1. interface between HfGe2 and ZnTe(001): DFT-r2SCAN interfacial energy γ 0.41 J m-2
2. V2NpLi3Se6 (P-1, triclinic): DFT-r2SCAN me* 18.00 m₀
3. cesium magnesium bromide (CsMgBr3) (P63/mmc, hexagonal), for T = 300 K: r2SCAN+rVV10 phononic part of the thermal conductivity for heat flow along the crystallographic a axis 0.48 W/m-K, κ_lat (b axis) 0.48 W/m-K, lattice thermal conductivity along [001] 2.0 W/m-K
4. AgZn3GaS5 (P1), Zn on Ag's site, site 1a at 0 0 0: r2SCAN with HSE06 band edges (+1/0) thermodynamic transition level above the valence band edge 2.82 eV, donor ionization energy (+1/0) 0.04 eV
5. Sr2BaO3 (P-3m1, trigonal): DFT-r2SCAN pressure coefficient of the band gap dE_g/dP -18.4 meV/GPa, computed slope of Eg versus the natural logarithm of volume 1.59 eV, computed derivative of the smallest direct gap with respect to ln V 1.59 eV, K 86.4 GPa
6. defect chalcopyrite cadmium thiogallate: DFT-PBEsol hole effective mass mh* harmonically averaged over directions 0.471 m₀, Hill shear modulus 22.82 GPa, modulus of elasticity (Hill average) 57.79 GPa, elastic tensor component C11 60.17 GPa, elastic tensor component C12 27.13 GPa, elastic tensor component C13 34.64 GPa; vs measured: hole mass 0.59 m_e (single crystal, 10 K, analysis of measured exciton spectra)
7. P-6m2 ZrTe(11-20) on P63/mmc CuS(0001): r2SCAN+rVV10 work of separation W_sep 2.49 J m-2, shortest distance across the interface 2.52 Å, ΔΦ (film relative to the substrate) -0.0725 eV
8. zirconia (ZrO2) (C2/m, monoclinic), (001)-oriented surface: DFT-r2SCAN surface energy γ 1.05 J m-2; vs measured: ZrO2 (monoclinic, P21/c): mean surface energy 3.4 J/m² (surface enthalpy, anhydrous surface, averaged over facets, calorimetry on nanoparticles)
9. Ni2AgTe3 (P-3m1, trigonal): DFT-r2SCAN Te 5p electron count per atom (filled states) 4.3, centroid of the occupied Te 5p PDOS (EF = 0) -3.29 eV
10. Ti3Ni4Zn2 (P-3m1): DFT-r2SCAN volume-normalised absorption cross-section of a small spherical particle in water over 400–700 nm 11 μm²/μm³, volume-normalised absorption cross-section of a small spherical particle in water over 700–1350 nm 5.5 μm²/μm³
11. CuGaSeS (I212121), Ga on Cu's site: DFT-HSE06 (remark: further charges may be stable) (+2/0) thermodynamic transition level above the valence band edge 1.23 eV, (+2/0) thermodynamic transition level below the conduction band edge 0.52 eV
12. Ti3Cu4 (I4/mmm), +2% biaxial strain in the (001) plane, other dimensions held: DFT-r2SCAN mean NN distance 2.613 Å, min. Ti–1NN distance 2.640 Å, longest Ti–X distance (X = first-shell neighbor) 3.177 Å
13. gadolinium hafnate (Gd2Hf2O7) (C2/m, monoclinic): DFT-r2SCAN vibrational free energy at 50 K 59 meV/atom, vibrational free energy at 100 K 57 meV/atom, vibrational free energy at 200 K 44 meV/atom, vibrational free energy at 298 K 24 meV/atom, vibrational free energy at 600 K -76 meV/atom, vibrational free energy at 1000 K -265 meV/atom
14. Al3CuNb3Si2 (P-62m, hexagonal): DFT-r2SCAN imaginary part of the interband dielectric function at 0.5 eV 20, imaginary part of the interband dielectric function at 0.75 eV 26, imaginary part of the interband dielectric function at 1 eV 25, imaginary part of the interband dielectric function at 1.25 eV 27, imaginary part of the interband dielectric function at 1.5 eV 37, imaginary part of the interband dielectric function at 2 eV 27
15. glassy germanium-silicon-selenium (25 at.% Ge, 22 at.% Si and 53 at.% Se): r2SCAN+rVV10 (remark: a learned potential made the glass) phonon heat capacity Cv(500 K) in the harmonic approximation 0.364 kJ/(kg K), phonon heat capacity Cv(600 K) in the harmonic approximation 0.368 kJ/(kg K)
16. covellite CuS (P63/mmc), holes: HSE06 + SOC Seebeck coefficient at 600 K and a carrier concentration of 1e+18 cm⁻³ 9 μV K⁻¹, Seebeck coefficient at 600 K and a carrier concentration of 1e+19 cm⁻³ 9 μV K⁻¹, Seebeck coefficient at 600 K and a carrier concentration of 1e+20 cm⁻³ 9 μV K⁻¹